Simulation summary

DFT (r2SCAN) gives BiCo3La6 (P21/m, no. 11) a V/N of 28.6 A^3/atom.
r²SCAN with spin–orbit coupling predicts that Cl6Fr2GaK (Fm-3m, no. 225) has a ΔSO of 0.066 eV, a spin-orbit-induced spin splitting in the valence band of 0.00 meV, a spin-splitting coefficient αVB of 0.00 eV Å, a CB spin splitting of 0.00 meV and a linear spin-splitting coefficient of the conduction band of 0.00 eV Å.
DFT (r2SCAN) gives Ba3F12Y2 (P4/mbm, no. 127) (at T = 300 K) a phonon thermal conductivity in the a direction inside one 100 nm grain of 0.94 W/mK, a grain-interior phonon thermal conductivity parallel to b at 100 nm grain size of 0.94 W/mK and a c-axis lattice thermal conductivity of a single 100 nm grain of 1.2 W/mK.
hybrid DFT (HSE06) gives Ta3NbO6 (P-1) (+2.4% uniaxial strain along [100]) a calculated Eg^dir of 1.041 eV.
r²SCAN+U predicts that CuLi5O11P3 (P-1, no. 2) has a saturation magnetization of 0.053 T.
HSE06 with spin–orbit coupling gives hole carriers in InO6SbTi (P-31c, no. 163) a (PF/τ)_max (300 K) of 27 ×10¹⁰ W/(m K² s), a (PF/τ)_max (600 K) of 34 ×10¹⁰ W/(m K² s) and a (PF/τ)_max (900 K) of 35 ×10¹⁰ W/(m K² s).
r²SCAN+U gives NbV2O6 (P1) a me* at 6° from a of 2.6 m_0, an effective mass of electrons at an angle of 13° to the crystallographic b axis of 9.1 m_0 and an electron effective mass in a direction tilted 7 degrees from the perpendicular to the ab plane of 16 m_0.
SevenNet-l3i5 (machine-learned potential) gives AsSbSnZn (R3m, no. 160) a shear modulus (VRH average) of 14.10 GPa, a Young's modulus (Voigt–Reuss–Hill average) of 38.39 GPa, a C11 of 73.72 GPa, a C12 of 37.40 GPa, a C13 of 29.49 GPa and a C33 of 76.01 GPa.
r²SCAN+rVV10 gives Br6CaCd2 (C2/m, no. 12) an average Bader volume of Ca of 13.4 Å^3, an average Bader volume of Cd of 17.0 Å^3 and an average Bader volume of Br of 36.6 Å^3.
DFT (r2SCAN) predicts that Ga10PdSr2 (I4/mmm, no. 139) has a mass density of 6.26 g/cc.
r²SCAN+U predicts that Li2MoOF5 (Cm) has a hull distance of 0.0 meV atom⁻¹ and a mass density of 3.86 g/cc.
DFT (r2SCAN) predicts that GaAlB2N4 (R3m) (+1% biaxial strain in the (0001) plane) has a calculated electronic band gap of 3.34 eV.
DFT-PBEsol predicts that AsGaS4 (I-4, no. 82) (at 3 GPa) has a V/N of 20.6 A^3/atom.
DFT (r2SCAN) gives B4MoV2 (Immm, no. 71) an average Bader volume of V of 8.9 Å^3, an average Bader volume of Mo of 11.2 Å^3 and an average Bader volume of B of 8.2 Å^3.
DFT (r2SCAN) gives Al3Cu2PtZr3 (P-62m, no. 189) (remark: metallic, and in good metals electrons carry most of the heat) a κel at room temperature from the Wiedemann–Franz relation of 15 W/mK, a bulk/shear modulus ratio of 1.76, a speed of longitudinal sound waves of 5.82 km s⁻¹, a S-wave velocity VS of 3.31 km s⁻¹, a vm of 3.68 km s⁻¹, a ΘD of 427 K and a minimum lattice thermal conductivity κ_min of 1.1 W/mK.
DFT (r2SCAN) predicts that As2BPd8 (C2/m, no. 12) has a L* of 77, a CIE 1976 a* coordinate of 1, a b* of 4 and a chroma C* of 4.
DFT (LDA) predicts that a 2D sheet of ordered MoSe0.5S1.5 (Pm, no. 6) (1-layer slab) (remark: doubtful) has a surface ionization potential (IP) of 6.22 eV.
PET-OMat-S (machine-learned potential) gives DyNiSb2 (P4/nmm, no. 129) a V/N of 22.2 A^3/atom.
DFT (r2SCAN) predicts that HfO2 (Pa-3) (on the lattice of PtO2) (remark: doubtful) has a directionally averaged hole effective mass (harmonic mean) of 0.985 m_0.
r²SCAN+rVV10 predicts that the 121Sb nuclear gamma resonance (NGR) spectrum of CrRuSb6 (C2/m, no. 12) has a mean isomer shift δ with respect to InSb of -0.57 mm/s.
r²SCAN+U gives CoLi4O6Pt (C2, no. 5) a V/N of 8.6 A^3/atom.
In experiments on CuBr (F-43m), the volume is 23.03 Å³/atom (diffraction). DFT-PBE predicts that gamma-CuBr (F-43m) has a V/N of 23.4 A^3/atom.
r²SCAN with spin–orbit coupling predicts that n-type carriers in AgAuTe (C2/m, no. 12) (remark: The undoped crystal's own electrons and holes change the coefficient by 10 μV/K or more up to 10²⁰ per cm³ at 300 K, up to 10²⁰ at 600 K and up to 10²¹ at 900 K, and the second set's often at heavier doping and lower temperature too. Those values, of which some even have their sign reversed, hang on the overlap, and on giving electrons and holes the same relaxation time. r2SCAN can close a real gap. HSE06 gives these bands no gap) has a (PF/τ)_max (300 K) of 0.45 ×10¹⁰ W/(m K² s), a (PF/τ)_max (600 K) of 1.4 ×10¹⁰ W/(m K² s) and a (PF/τ)_max (900 K) of 2.2 ×10¹⁰ W/(m K² s).
DFT (r2SCAN) gives the (010) facet of magnesium gallium sulfide (MgGa2S4) (C2/c, no. 15) (outermost layer MgS2, subsurface Ga2S2) a calculated electronic band gap of the surface of 2.65 eV.
hybrid DFT (HSE06) predicts that AuBr6Ce (C2/m, no. 12) has a largest unsigned sphere-projected magnetic moment among gold sites of 0.36 Bohr magnetons and a largest unsigned sphere-projected magnetic moment among bromine sites of 0.10 Bohr magnetons.
DFT (r2SCAN) predicts that ScGaAl6 (Cmmm) has a zz component of the Sc electric-field-gradient tensor in its principal axis system of 1.25 ×10²¹ V/m², a Sc quadrupolar asymmetry parameter ηQ of 0.73, an absolute value of the nuclear quadrupole coupling constant of scandium of 6.66 MHz, a position of the highest-frequency peak in the scandium NQR spectrum of 1.35 MHz, a zz component of the Ga electric-field-gradient tensor in its principal axis system of -4.71 ×10²¹ V/m² and a Ga quadrupolar asymmetry parameter ηQ of 0.18.
r²SCAN+rVV10 gives C12H8MnN8 (P21, no. 4) a V/N of 10.4 A^3/atom.
hybrid DFT (HSE06) gives Ga2O5Ti (Cmcm, no. 63) a calculated electronic band gap of 4.60 eV.
DFT (r2SCAN) predicts that MoBe3 (Pm-3m) has a bulk modulus B0 of 175 GPa.
hybrid DFT (HSE06) predicts that the AlCs3Te3(100) surface (P21/c, no. 14) (outermost layer Cs, subsurface CsTe, from the bulk band edges) has a conduction band minimum below the vacuum level of 0.98 eV.
r²SCAN shifted to the HSE06 gap predicts that Fr2H4Mg (I4/mmm, no. 139) has a long-wavelength refractive index of 1.89, an ion-clamped dielectric constant of 3.59, an index of refraction n for 589 nm light of 1.96, a birefringence Δn at long wavelengths of 0.022, an optical birefringence at 589 nm of 0.025 and an Abbe coefficient of 20.
DFT (r2SCAN) predicts that a randomly mixed alloy of Nb3Te0.75Bi0.25 (Pm-3n, no. 223) has a mixing enthalpy of -2.8 meV atom⁻¹, an interaction parameter of mixing Ω_mix of -0.059 eV per shared site, a mass density of 9.58 g/cc and a volume expansion relative to Vegard's rule of -0.1 %.